First-principles data

| Crystal | Symmetry | Case | Theory | Remark | Result | experiment |
|---|---|---|---|---|---|---|
| TaPd₂In | P4/mmm, no. 123 | - | r²SCAN | doubtful | electrical resistivity at 300 K 21.7 μΩ-cm | - |
| rock-salt ScSe | Fm-3m | - | r²SCAN | - | average volume per atom 20.4 Å3/atom | volume 20.09 Å³/atom (diffraction) |
| delafossite silver aluminum oxide | R-3m, no. 166 | +2.4% biaxial strain in the (10-10) plane | HSE | - | theoretical direct band gap 4.011 eV; E_strained − E_unstrained 15.92 meV/atom; mean biaxial stress (tension positive) 9.142 GPa | - |
| C₁₅H₁₀Br₂O | P-1, no. 2 | - | r2SCAN+SOC | - | valence-band spin-splitting energy 0.00 meV; valence-band spin-splitting strength αv 0.00 eV Å; SOC-induced conduction-band spin splitting 0.00 meV; linear spin-splitting coefficient of the conduction band 0.00 eV Å | - |
| CsLaSe₄ | P4/nbm, no. 125 | - | r2SCAN+rVV10 shifted to the HSE06 gap | - | theoretical offset of the absorption onset above the band gap 0.79 eV; direct optical absorption onset E_onset at 10 μm⁻¹ 2.84 eV; 589 nm absorption coefficient due to k-conserving transitions 0.00 per μm; ideal solar cell efficiency η (thickness L = 0.5 μm, direct absorption) 9.1 % | - |
| ScAlN₂ | P-4m2, no. 115 | -1% biaxial strain in the (001) plane | SCAN | - | E_strained − E_unstrained 1.465 meV/atom; mean biaxial stress (tension positive) -1.821 GPa | - |
| RhGeTe₄(100) slab | C2/m, no. 12 | - | r2SCAN+D4 | - | E_vac − EF 5.02 eV | - |
| GdCuO₃ | R-3c, no. 167 | - | r²SCAN | - | closest Cu–O contact distance 1.94 Å; closest Gd–O contact distance 2.28 Å | - |
| Mo₂FeCo₃ | P6₃/mmc, no. 194 | - | r²SCAN | - | DOS(EF) 1.03 per eV per atom | - |
| SrPtSn₂Si | I4mm, no. 107 | - | r²SCAN | - | EFG tensor eigenvalue Vzz for Si -4.33 ×10²¹ V/m²; quadrupole asymmetry parameter for silicon 0.00 | - |
| Nd₂HfS₅ | Pnma, no. 62 | - | r2SCAN shifted to the HSE06 gap | 4f levels left out | theoretical offset of the absorption onset above the band gap 0.70 eV; direct optical absorption onset E_onset at 10 μm⁻¹ 3.21 eV; 589 nm absorption coefficient due to k-conserving transitions 0.13 per μm; ideal solar cell efficiency η (thickness L = 0.5 μm, direct absorption) 11.0 % | - |
| Sc3IrZn3Ge2 | P-62m | (0001) surface, ending in Sc3Ir over Zn3Ge2 and, on the other side, ending in Zn3Ge2 over Sc3Ir | r²SCAN | - | mean E_surf 1.88 J/m2; directionally averaged mean tensile surface stress f 0.6 N/m | - |
| SrCrSn(PO₄)₃ | R-3, no. 148 | - | r2SCAN+U | - | electron effective mass mn* (density of states) 4.3 m₀; conduction-band effective DOS at room temperature 2.3e+20 per cm³; energy of the next same-spin conduction band above the lowest conduction band 0.13 eV; hole density-of-states effective mass 29 m₀; valence-band effective DOS at room temperature 3.9e+21 per cm³; ΔE to next VB (same spin) 0.00 eV | - |
| YMg₅Ir | Cmcm, no. 63 | - | r²SCAN | - | closest Mg–Ir contact distance 2.72 Å; closest Y–Ir contact distance 2.93 Å; distance between nearest magnesium atoms 3.02 Å | - |
| La₂Pd₃CuSi₄ | P-4m2, no. 115 | - | r²SCAN | - | theoretical band gap 0.00 eV | - |
| antiperovskite Y3TlC | Pm-3m | - | r²SCAN | metallic, and in good metals electrons carry most of the heat | bulk-to-shear modulus ratio 1.18; longitudinal sound velocity 5.12 km s⁻¹; transverse acoustic velocity 3.23 km s⁻¹; average sound velocity 3.55 km s⁻¹; Debye temperature θD 368 K; amorphous limit of the lattice thermal conductivity 0.78 W/m-K | - |
| Y₃Zn₂Al₄ | C2/m, no. 12 | - | r²SCAN | - | stiffness coefficient c46 1.6 GPa | - |
| yttrium monoaluminate | Pnma, no. 62 | - | HSE | - | Heyd–Scuseria–Ernzerhof (HSE06) bulk modulus B 210.1 GPa; shear modulus calculated with the HSE06 hybrid functional 125 GPa; HSE06 Young's modulus 314 GPa | bulk modulus 192 GPa (isothermal equation of state from diffraction to 8.8 GPa) |
| monoclinic hafnium dioxide | - | tungsten replacing hafnium paired with silicon replacing hafnium | HSE | - | (3+/2+) CTL above the VBM 0.22 eV; (3+/2+) CTL below the CBM 5.47 eV; (2+/+) CTL above the VBM 3.16 eV; (2+/+) CTL below the CBM 2.53 eV; (+/0) CTL above the VBM 3.85 eV; (+/0) CTL below the CBM 1.84 eV | - |
| Ca₂SeH₂ | P-3m1, no. 164 | - | BEEF-vdW | - | elastic stiffness coefficient c13 26.03 GPa; elastic stiffness coefficient c33 85.50 GPa; elastic stiffness coefficient c44 33.48 GPa; polycrystalline Poisson's ratio ν (Hill average) 0.215; vL (polycrystal) 5.369 km s⁻¹; shear sound speed (polycrystalline) 3.234 km s⁻¹ | - |
| Ba₅(BO₃)₃F | Pnma, no. 62 | - | r²SCAN | - | number of electrons in occupied 2p states per F atom 5.8; DOS-weighted average of E − E_VBM over occupied F 2p states -3.11 eV | - |
| SrCu₃As₂ | C2/m, no. 12 | - | r²SCAN | - | ρλ along the worst axis 56.5 ×10⁻¹⁶ Ω m² | - |
| LaCoGeN(100) slab | P4/nmm, no. 129 | 9.6 Å film | rev-vdW-DF2 | doubtful: it includes the strain energy of another functional's geometry | E_surf 1.67 J/m2 | - |
| magnesium imide | P6/m, no. 175 | carbon replacing nitrogen, site 6k at 0.08 0.35 0.5 | r2SCAN with HSE06 band edges | - | (3+/2+) CTL above the VBM 0.20 eV; (3+/2+) CTL below the CBM 3.31 eV; (2+/0) CTL above the VBM 1.51 eV; (2+/0) CTL below the CBM 2.00 eV; (0/−) CTL above the VBM 2.60 eV; (0/−) CTL below the CBM 0.91 eV | - |
| KZnAs | P-6m2, no. 187 | at 300 K | r2SCAN+rVV10 | - | median heat-carrier speed in the least thermally conductive direction 1.6 km s⁻¹; median τ of heat-carrying phonons along the direction of lowest κ 9.5 ps | - |
| AgIn₅S₈ | F-43m, no. 216 | - | r²SCAN | - | average volume per atom 23.0 Å3/atom | - |
| Y3GaN | Pm-3m | (100) surface | r²SCAN | - | E_surf 1.14 J/m2 | - |
| GeAs₄Te₇ | P-3m1, no. 164 | - | r2SCAN+rVV10 | - | number of electrons in occupied 4s states per Ge atom 1.8; DOS-weighted average of E − E_VBM over occupied Ge 4s states -7.47 eV; number of electrons in occupied 4p states per Ge atom 2.2; DOS-weighted average of E − E_VBM over occupied Ge 4p states -4.10 eV; number of electrons in occupied 4s states per As atom 1.9; DOS-weighted average of E − E_VBM over occupied As 4s states -10.89 eV | - |
| La₂Sc₄As₂S | Cm, no. 8 | - | r2SCAN+D3(BJ) | - | E_f -1.19 eV per atom | - |
| SrNiF6 | R-3m | - | r2SCAN+U | has imaginary modes; without LO-TO splitting | highest-frequency Γ mode without LO–TO splitting 638 1/cm | - |
| RbYS₄ | P4/nbm, no. 125 | at 300 K | r²SCAN | - | third-order anharmonic force in classically sampled thermal configurations as a percent of the harmonic force 19; four-phonon scattering as a percentage of all scattering of heat-carrying phonons 9; tunnelling contribution as a percentage of thermal conductivity 6 | - |
| magnesium fluorotitanate | C2/m, no. 12 | - | DFT-LDA | doubtful | hole effective mass mh* harmonically averaged over directions 3.522 m₀ | - |